[r2SCAN] LuYSi2O7 (C2): modulus of rigidity (G) = 66.1 GPa, Young's modulus of elasticity = 173 GPa, Poisson ratio (ν) = 0.31, mass density = 5.11 g cm⁻³, K = 149 GPa, A^U = 1.3
[r2SCAN] cubic V2TcFe (Fm-3m): total magnetic moment per atom = 0.2 μB/atom
[r2SCAN] monoclinic BaZnB2O5 (C2), at a temperature of 300 K: phonon frequency below which 50% of the heat is carried = 45 cm⁻¹, phonon frequency below which 90% of the heat is carried = 107 cm⁻¹
[EV93] trigonal LiTlTiF6 (P312), (0001) biaxial strain, ε∥ = +3%, ε⊥ = 0: computed smallest direct gap = 3.943 eV
[r2SCAN] orthorhombic HgBeS2 (Pmn21): E_above_hull = 84 meV per atom, energy of cohesion = 3.19 eV atom⁻¹, mass density = 5.90 g cm⁻³, SOC-corrected formation energy = -0.656 eV atom⁻¹
[PBEsol+DMFT at 600 K with a fixed double counting] hexagonal Fe10Ge3Si3 (P-62m), double counting: fixed, bands: pbesol, kelvin: 600: relative DMFT spectral weight of the magnetic ions at the poorer gap edge (taken as 0 for no gap or a gap set by a wide band) = 0.00 %
[r2SCAN] tetragonal SrCa2Sn9 (P4/mmm): number of electrons in occupied 5s states per Sn atom = 1.7, mean energy of the filled tin 5s states measured from the Fermi level = -6.88 eV, number of electrons in occupied 5p states per Sn atom = 2.7, mean energy of the filled tin 5p states measured from the Fermi level = -2.76 eV
[rVV10] HgCN2 (P21/c): lattice constant a = 5.533 Å, b-axis length = 7.096 Å, c-axis lattice parameter = 6.874 Å, mass density = 6.345 g cm⁻³, average nearest-neighbor distance = 1.453 Å, conventional unit-cell parameter β = 111.1 deg; vs measured: a = 5.552 Å (diffraction by Liu et al., on the paper's own axes)
[r²SCAN+rVV10] orthorhombic RbCu2I3 (Cmcm): principal component of the electric field gradient at the rubidium site = 2.20 ×10²¹ V/m², Rb quadrupolar asymmetry parameter ηQ = 0.28, absolute value of eQV_zz/h at the rubidium nucleus = 7.11 MHz, maximum rubidium nuclear quadrupole resonance (NQR) frequency = 3.60 MHz, principal component of the electric field gradient at the copper site = 1.87 ×10²¹ V/m², Cu quadrupolar asymmetry parameter ηQ = 0.84
[PBEsol] tetragonal BaAg2As2 (P4/mmm): DOS within ~0.2 eV of EF = 0.395 states/eV per atom, ħω_p (directional average) = 5.574 eV, Drude plasma frequency for light polarized in the basal plane = 4.220 eV, Drude plasma energy ħω_p along the c axis = 7.589 eV, ρ0λ averaged over transport directions = 14.17 10⁻¹⁶ Ω m², basal-plane resistivity scaling figure of merit (ρ0λ) = 21.39 10⁻¹⁶ Ω m²
[r²SCAN+rVV10 with HSE06 band edges] Cd2SeS (P3m1), N on S's site, in the growth that favours it most: formation energy with the Fermi level at midgap = 2.96 eV
[Boltzmann equation in the hybrid HSE06] rhombohedral ScIn(BO3)2 (R-3), temperature: 300: HSE06-BTE ⟨κl⟩ at 300 K = 13.35 W/(m K), lowest principal lattice thermal conductivity (LTC) at 300 K from an HSE06 phonon BTE calculation = 12.00 W/(m K), max-to-min anisotropy ratio of the phonon thermal conductivity at 300 K from HSE06 BTE calculations = 1.17, mode-averaged relative phonon linewidth ⟨Γ/ω⟩ (HSE06 + BTE, 300 K) = 1.16 %, relative weight of the Wigner coherence term in κ_lat at 300 K (BTE with the HSE06 hybrid functional) = 2.25 %
[PBEsol] orthorhombic Mg2Cd2ZnS5 (Imm2): softest optical mode frequency at q = 0 (negative if unstable) = 42.94 cm⁻¹, average electronic part of the relative permittivity = 5.277, average κL at 300 K = 8.420 W/(m K), average lattice thermal conductivity of the isotopically pure crystal at 300 K = 8.655 W/(m K), polarization-averaged long-wavelength refractive index = 2.297
[r2SCAN] SrAg2InGa (Imm2): average Bader volume of Sr = 20.4 Å³, average Bader volume of Ag = 25.1 Å³, average Bader volume of In = 25.3 Å³, average Bader volume of Ga = 22.2 Å³
[r²SCAN+rVV10] BaSrCu2 (P-3m1): average volume per atom = 33 Å³ per atom
[r²SCAN+rVV10] monoclinic C14H8Cl2O2 (P2/c): principal component of the electric field gradient at the oxygen site = -17.6 ×10²¹ V/m², O quadrupolar asymmetry parameter ηQ = 0.28, absolute value of eQV_zz/h at the oxygen nucleus = 10.9 MHz, maximum oxygen nuclear quadrupole resonance (NQR) frequency = 3.22 MHz, principal component of the electric field gradient at the chlorine site = 34.2 ×10²¹ V/m², Cl quadrupolar asymmetry parameter ηQ = 0.15